Calculations on BaAu2GeTe2S2 [C2] with r²SCAN+rVV10 yield a calculated least direct gap with spin-orbit coupling of 0.89 eV.

Calculations on Sr3BiP [Pnma] (at 600 K) with r²SCAN+rVV10 yield a lattice thermal conductivity of 0.47 W/(m K), an isotopically pure lattice thermal conductivity of 0.47 W/(m K), a lattice thermal conductivity in 100 nm grains of 0.43 W/(m K), a lattice thermal diffusivity of 0.42 mm²/s, an isochoric heat capacity of 1.11 MJ/(m³ K) and a heat capacity weighted anharmonic linewidth percent of frequency of 6.3.

With r²SCAN+rVV10, we obtain for K6MnSe4 [P63mc] a volume of 32.1 Å³ per atom. As measured, it has a volume of 32.69 Å³/atom (diffraction).

With r2SCAN, we obtain for Ca3Ag9Al2 [Immm] a states at the Fermi level per eV per atom of its element (Ca 3d) of 0.37, a states at the Fermi level per eV per atom of its element (Ag 4d) of 0.043 and a states at the Fermi level per eV per atom of its element (Al 3p) of 0.75.

With r2SCAN, we obtain for Sr2ScPt3Ge4 [P-4m2] a reflectance (450 nm) of 51 %, a reflectance (550 nm) of 52 %, a reflectance (633 nm) of 50 % and a reflectance (650 nm) of 51 %.

Calculations on YbCu3Mn4O12 [Im-3] with r²SCAN+U yield a mean Bader charge (Yb) of 2.10 e, a mean Bader charge (Cu) of 1.23 e, a mean Bader charge (Mn) of 1.99 e and a mean Bader charge (O) of -1.14 e.

With r²SCAN+rVV10, we obtain for amorphous Ca0.4Al0.33Si0.27Ox (remark: a learned potential made the glass; this method failed its lab check; its conductivities tend to be low) a Allen-Feldman thermal conductivity at 300 K of 0.974 W/(m K) and a thermal diffusivity at 300 K of 0.451 mm²/s.

With r²SCAN+rVV10, we obtain for a (10-1) slab of YAgSn2Se4 [P2/m] (terminated by a half-occupied layer of AgSnSe2 over YSnSe2) a tensile surface stress averaged over directions of -0.3 N/m.

With r²SCAN+rVV10 and r²SCAN, we obtain for Ag2CdSiTe3Se [Cm] an elastic constant (C44) of 16.7 GPa, an elastic constant (C55) of 19.0 GPa, an elastic constant (C66) of 8.7 GPa, an elastic constant (C15) of 1.3 GPa, an elastic constant (C25) of 2.5 GPa and an elastic constant (C35) of 2.3 GPa.

Calculations on a film of FeB-type ZrGe(001) on C15 YNi2(110) with r²SCAN+rVV10 yield a work of separation of 3.18 J/m², a shortest distance across of 2.21 Å and a contact potential of -0.207 eV.

With r2SCAN, we obtain for Rb2TlF3 [C2/m] a mean electron mass of 0.75 electron masses.

Calculations on Lu3IrO6 [R-3] (on the lattice of Sc3IrO6) with r2SCAN (remark: doubtful) yield a hole mass (harmonic mean over directions) of 1.987 m_e.

Calculations on holes in BIBO (BIBO) with r²SCAN + spin-orbit coupling yield a Seebeck coefficient at 600 K (doping 1e+18 per cm³) of 723 μV/K, a Seebeck coefficient at 600 K (doping 1e+19 per cm³) of 525 μV/K, a Seebeck coefficient at 600 K (doping 1e+20 per cm³) of 327 μV/K and a Seebeck coefficient at 600 K (doping 1e+21 per cm³) of 143 μV/K.

Calculations on Hf5In2Al [I4/mmm] with r2SCAN yield a permittivity at 633 nm (ε1) of 1.9 and a permittivity at 633 nm (ε2) of 20.

Calculations on LuBiPo3 [R3m] with HSE06+D3 yield a volume of 33.6 Å³ per atom.

Calculations on SrAg2FeF8 [P2/m] with r²SCAN+U yield an elastic constant (C44) of 7.2 GPa, an elastic constant (C55) of 23.3 GPa, an elastic constant (C66) of 23.5 GPa, an elastic constant (C15) of -12.2 GPa, an elastic constant (C25) of -2.9 GPa and an elastic constant (C35) of -5.4 GPa.